Measured properties

formula, source, volume of the conventional unit cell
"S (R-3, hexagonal axes, 18 atoms per cell)", measured, "433.8 Å³, or 24.10 Å³ per atom"